Simulation summary

Task: estimate the r²SCAN result for RbAlF4 (rubidium tetrafluoroaluminate) in P4/mmm, no. 123.
Answer: calculated density 3.64 g/cc and cohesive energy 4.88 eV/atom

Task: estimate the DD-r2SCANH with spin-orbit coupling result for CuNa3F4 in P-3m1, no. 164.
Answer: calculated Eg 6.41 eV

Q: What does r2SCAN+rVV10 give for hexagonal cesium nickel fluoride in P63/mmc, no. 194?
A: The calculated density is 4.89 g/cc, the formation energy with respect to competing phases is 15 meV/atom and the cohesive energy is 4.29 eV/atom.

When Ge (Fd-3m) at ambient pressure is measured, the volume is 22.63 Å³/atom (diffraction).
Task: estimate the GGA-PBEsol result for diamond-cubic Ge in Fd-3m (at 6 GPa).
Answer: mean atomic volume 21.2 Å³ per atom

Task: estimate the r²SCAN result for SnCd2K2As in P4mm, no. 99.
Answer: resistivity ρ at 300 K 31.6 μΩ cm

Task: estimate the r²SCAN result for Sr3Co2O5Cl2 in I4/mmm.
Answer: current spin polarization P (maximized over direction) 0.0 %, maximum altermagnetic spin splitting 0.00 eV and average altermagnetic spin splitting 0.000 eV

Task: estimate the r²SCAN result for MoAl2 in P6/mmm.
Answer: D(E) averaged from about 0.2 eV below to about 0.2 eV above EF 0.514 states/eV per atom, Fermi-surface average of vF 4.026 10⁵ m/s, directionally averaged bare plasma frequency 5.023 eV, Drude ħω_p (ab-plane component) 5.012 eV, c-axis Drude plasma frequency 5.044 eV and direction-averaged resistivity scaling figure of merit (ρ0λ) 10.30 10⁻¹⁶ Ω m²

Q: What does r2SCAN+D3 give for BaS2 (barium disulfide) in I4/mcm, no. 140?
A: The magnetic moment is 0.00 μB per atom.

Q: What does GGA-PBEsol give for MgZn2Se3 in I-4m2?
A: The total (electronic + ionic) dielectric constant is 9.2.

Task: estimate the HSEsol result for LiRbSe in P4/nmm, no. 129.
Answer: mean atomic volume 25.6 Å³ per atom

Experiment gives unstrained C (P63/mmc) a volume of 8.82 Å³/atom (diffraction).
Task: estimate the rev-vdW-DF2 result for graphite (carbon) in P63/mmc, no. 194 (-1% (0001) biaxial strain).
Answer: mean atomic volume 8.5 Å³ per atom

Task: estimate the r2SCAN+U result for Zn3V4P6O24 in P-1, no. 2.
Answer: calculated Eg 1.65 eV

Task: estimate the GGA-PBEsol result for Al2PAs in P-4m2, no. 115.
Answer: E_f -0.50 eV/atom

Q: What does r²SCAN give for Cu3Li4PS3 in P3m1, no. 156 (spin-paired calculation)?
A: The calculated density is 3.25 g/cc, the cohesive energy is 3.43 eV/atom and the electronic density of states at the Fermi level N(EF) is 0.439 per eV per atom.

In the lab, CoSnB2O6 (R-3) shows a saturation moment per atom of 0.213 μB (powder, in a saturating field, 1.8 K, saturation magnetization in fields up to 14 T).
Q: What does r2SCAN+U give for CoSnB2O6 in R-3, no. 148 (remark: the magnetic order is undecided)?
A: The magnetic moment is 0.30 μB per atom.

Task: estimate the r²SCAN result for MnCaO4 in I41/a, no. 88.
Answer: E_f -2.13 eV/atom

Q: What does GGA-PBEsol give for a sheet of Sc2Sb2Se2STe3 (remark: doubtful)?
A: The electron affinity (EA) is 4.69 eV.

Q: What does GGA-PBEsol give for Fe4Nb4SbAs3 in P-43m, no. 215 (remark: doubtful)?
A: The mean high-frequency relative permittivity is 23.34 and the static refractive index n(0) averaged over directions is 4.831.

Task: estimate the r²SCAN result for Se2S in C2, no. 5.
Answer: electron effective mass m* 0.26 mₑ

Task: estimate the r2SCAN+rVV10 result for WZrC2 in P-6m2, no. 187.
Answer: calculated Eg 0.00 eV

Task: estimate the GGA-PBEsol result for rock-salt HfN in Fm-3m (at 6 GPa) (remark: without LO-TO splitting).
Answer: highest Γ-point phonon frequency 531 cm-1

Q: What does GGA-PBE give for Cu2YBS4 in I-42m, no. 121?
A: The E_f is -0.82 eV/atom.

Q: What does r²SCAN give for AlLaSr5Si5 in Amm2, no. 38?
A: The root-mean-square band velocity at EF is 3.25 10⁵ m/s.

Task: estimate the r²SCAN result for FeCo3Pt in Cm.
Answer: calculated density 11.73 g/cc, formation energy with respect to competing phases 94 meV/atom, cohesive energy 4.99 eV/atom and electronic density of states at the Fermi level N(EF) 0.75 per eV per atom